crystal  symmetry  theory  remark  result  experiment
PdMgGd  P$\bar{6}$2m, no. 189  r2SCAN  -  width of hyperbolic range 0.00 eV; mean interband ε2 from 800 to 2500 nm 40  -
Cu$_{2}$GdPrO$_{2}$Se$_{2}$  P4mm, no. 99  r2SCAN shifted to the HSE06 gap  4f levels left out  calculated onset above band gap 0.05 eV; onset of direct absorption at 10 per μm 3.11 eV; direct absorption at 589 nm 0.00 per μm; efficiency of an ideal solar cell 0.5 μm thick by direct absorption 11.6 %  -
C8H6Cl4CuN4  P21/c  r2SCAN+rVV10  -  shear modulus 8.9 GPa; Young's modulus 22.9 GPa; Poisson ratio 0.28; density 2.14 g/cm³; hydrostatic bulk modulus 16.1 GPa; universal anisotropy index 2.5  -
AgTeBr  P2$_{1}$/m, no. 11  r2SCAN+rVV10  -  mean electron effective mass 0.24 electron masses  -
Au$_{2}$Nb$_{3}$  I4/mmm, no. 139  r2SCAN  -  volume 17.7 Å³ per atom  volume 17.34 Å³/atom (diffraction)
InPd$_{8}$Sb$_{2}$  Cm, no. 8  r2SCAN  -  resistivity times mean free path along worst axis 22.4 ×10⁻¹⁶ Ω m²  -
P63/mmc MoSe2(0001) on P4mm PbTiO3(100)  -  r2SCAN+rVV10 with HSE06 band edges  -  valence offset (film less substrate) 0.552 eV; conduction offset (film less substrate) -0.904 eV  -
Ba$_{3}$SiO  Pnma, no. 62  r2SCAN+rVV10 and r2SCAN  -  electron Frohlich coupling 0.637; electron polaron binding 18 meV; electron polaron mass 0.44 m_e  -
B1 LaP  -  r2SCAN+rVV10  -  absorption of a small sphere in water (400 to 700 nm) 10 μm²/μm³; absorption of a small sphere in water (700 to 1350 nm) 4.8 μm²/μm³  -
NpNa$_{3}$I$_{7}$  Cm, no. 8  r2SCAN+rVV10  -  cohesive energy 2.93 eV/atom; density 4.13 g/cm³; formation energy with spin-orbit coupling -1.232 eV/atom  -
FeCuY$_{2}$O$_{6}$  P2$_{1}$/c, no. 14  r2SCAN+U  -  formation energy -2.62 eV per atom  -
Sn$_{2}$CaBa$_{2}$N$_{2}$  P2$_{1}$/m, no. 11  r2SCAN  -  formation energy -0.69 eV per atom  -